First-principles data

compound, symmetry, case, experiment, theory, result
Li4SeS, R-3m, 1 + 1 superlattice, -, PET-OMat-S (machine-learned potential), atomic volume 17 Å³ per atom
SmSiBO5, P31, -, -, r2SCAN meta-GGA, high-frequency dielectric constant 3.23; minimum optical phonon frequency at q = 0 96 1/cm; max. Gamma-point phonon frequency (incl. LO/TO splitting) 1164 1/cm; average frequency of the IR-active modes 184 1/cm
TiSI, Pmmn, "double counting: following, kelvin: 600", -, "PBEsol+DMFT at 600 K, paramagnetic", DMFT bandgap Eg in the PM phase 0.0 eV; m*/m_band (DMFT) 1.3; Sommerfeld coefficient γ per formula unit from DMFT 5.5 mJ/(mol K²); largest long-lived local moment along one axis in paramagnetic DMFT 0.2 μ_B; largest instantaneous local magnetic moment along one axis from DMFT 1.53 μ_B
MgBeSi2N4, "Pmn21, no. 31", -, -, HSE06 hybrid DFT, calculated Eg^dir 5.92 eV
Pt, -, +3% uniaxial strain along [110], unstrained Pt (Fm-3m): volume = 15.08 Å³/atom (diffraction), DFT-LDA, atomic volume 15 Å³ per atom
BaAgBi, P63/mmc, -, -, r2SCAN meta-GGA, E_form -0.8 eV per atom
Ba2YTaO6, I4/m, -, "Ba2YTaO6 (Fm-3m): band gap = 4.6 eV (powder, diffuse reflectance)", HSE06 with spin-orbit coupling, calculated Eg 5.0 eV
B4Sb3P, "P-43m, no. 215", -, -, DFT-LDA, calculated Eg 0.8 eV
cesium thallium vanadium fluoride (Cs2TlVF6), "Fm-3m, no. 225", -, -, r²SCAN+U, splitting between majority- and minority-spin CBMs 1.20 eV
calcium iron oxide (CaFeO3), "R-3c, no. 167", -, -, r²SCAN+U, E_form -2.2 eV per atom
potassium copper sulfide (KCu2S2), "C2/m, no. 12", "wavelength: 633, thickness: 10", -, DFT (PBE), lowest plasma energy ħω_p over all polarisations 0.91 eV; energy width ΔE of the transparent range above the lowest plasmon resonance 0.00 eV; 633 nm reflectivity 12 %; negative of the ratio of the real to the imaginary part of the permittivity at 633 nm 0.00; CIELAB lightness 43; CIELAB a* 0.00
hafnium titanium antimonide (Hf2TiSb), "I-4, no. 82", -, -, "r²SCAN, from the Fermi surface", mean free-carrier plasma frequency ωpl 1.38 eV
Rb2PoBr6, "P42/m, no. 84", -, -, r²SCAN+rVV10, atomic volume 41 Å³ per atom
sodium copper chloride (NaCuCl2), "I4/mcm, no. 140", no spin, -, r2SCAN meta-GGA, crystal density 3.39 g/cc
BN, "Fmm2, no. 42", -, -, rev-vdW-DF2, lowest ω_opt(Γ) (< 0 if imaginary) 743.2 1/cm
K2CoPdF6, P-1, "double counting: following, kelvin: 600", -, PBEsol+DMFT at 600 K, "magnetic-ion character at the poorer band edge in DMFT, set to 0 if gapless or if a wide band determines the gap 24 %"
lithium cobalt fluoride (Li2CoF4), "C2/m, no. 12", -, -, PBE+U, E_form -2.8 eV per atom
Na2ZnSiSe4, "Pc, no. 7", -, -, r²SCAN+rVV10, crystal density 3.86 g/cc; energy above the lowest-energy combination of other phases 33 meV per atom; atomization energy per atom 3.37 eV per atom
intermetallic Pt2CuZn, "P4/mmm, no. 123", "neutral Zn monovacancy, Zn-rich", -, r2SCAN meta-GGA, E_form 2.5 eV
La2AgAu, Fm-3m, -, -, DFT (PBE), calculated Eg 0.0 eV
calcium tin sulfide (CaSn2S3), "P-3m1, no. 164", -, -, r2SCAN meta-GGA, high-frequency dielectric constant 10.49; minimum optical phonon frequency at q = 0 12 1/cm; max. Gamma-point phonon frequency (incl. LO/TO splitting) 301 1/cm
Na2FeN2, Ibam, "double counting: following, kelvin: 600", -, "PBEsol+DMFT at 600 K, paramagnetic", DMFT bandgap Eg in the PM phase 0.0 eV; m*/m_band (DMFT) 2.4; Sommerfeld coefficient γ per formula unit from DMFT 19.6 mJ/(mol K²); largest long-lived local moment along one axis in paramagnetic DMFT 1.2 μ_B; largest instantaneous local magnetic moment along one axis from DMFT 2.15 μ_B
intermetallic RhPd7, "Fm-3m, no. 225", -, -, DFT (PBE), E_form 0.0 eV per atom
cadmium telluride (CdTe), -, -, "C44 = 20.4 GPa (cubic), Poisson's ratio = 0.41 (zincblende), longitudinal speed of sound = 3.35 km/s (zincblende), transverse speed of sound = 1.7 km/s (zincblende, 300 K), Debye temperature = 163 K (sphalerite, 0 K)", DFT (PBEsol), elastic constant C44 19.66 GPa; ν_VRH 0.348; polycrystalline longitudinal elastic wave velocity vl 3.213 km/s; aggregate shear-wave velocity VS 1.552 km/s; θD from elastic constants 160.0 K